Cu2MgSiSeTe3 (space group Cm) by SevenNet-l3i5 (machine-learned potential) => shear modulus (Hill average) 18.30 GPa, Young's modulus (Hill average) 48.92 GPa, Poisson's ratio (Hill average) 0.337, longitudinal speed of sound in a polycrystal 3.875 km/s, transverse speed of sound in a polycrystal 1.924 km/s, elastic Debye temperature 214.5 K
potassium nitrite (space group C2, #5) by GGA-PBEsol => shear modulus (Hill average) 5.05 GPa, Young's modulus (Hill average) 13.88 GPa, Poisson's ratio (Hill average) 0.374, longitudinal speed of sound in a polycrystal 3.590 km/s, transverse speed of sound in a polycrystal 1.612 km/s
Sn4TeSeS6 (space group R3m, #160) by optPBE-vdW => shear modulus (Hill average) 21.71 GPa, Young's modulus (Hill average) 54.41 GPa, highest zone-centre vibration of the computed cell 284.3 cm⁻¹, energy of mixing from Sn2SeS3 and Sn2TeS3 in the R-3m structure 3.518 meV/atom, Poisson's ratio (Hill average) 0.253, longitudinal speed of sound in a polycrystal 3.775 km/s
HfTiCN (space group P2/m, #10) by PET-OMat-S (machine-learned potential) => shear modulus (Hill average) 171.2 GPa, Young's modulus (Hill average) 417.7 GPa, Poisson's ratio (Hill average) 0.220, longitudinal speed of sound in a polycrystal 7.085 km/s, transverse speed of sound in a polycrystal 4.247 km/s, elastic Debye temperature 628.3 K [experiment: HfTiCN (alloy, Fm-3m): Poisson's ratio = 0.21 (sound velocity)]
MgNiO2 (space group P4/mmm, #123) by MACE-MPA-0 (machine-learned potential) => shear modulus (Hill average) 107.9 GPa, Young's modulus (Hill average) 266.1 GPa, highest zone-centre vibration of the computed cell 504.8 cm⁻¹, Poisson's ratio (Hill average) 0.233, longitudinal speed of sound in a polycrystal 7.916 km/s, transverse speed of sound in a polycrystal 4.668 km/s
In3Ga4P4As3 (space group R3m, #160) by PET-OMat-S (machine-learned potential) => shear modulus (Hill average) 34.29 GPa, Young's modulus (Hill average) 86.45 GPa, elastic constant C11 109.9 GPa, elastic constant C12 37.04 GPa, elastic constant C13 30.57 GPa, elastic constant C33 125.7 GPa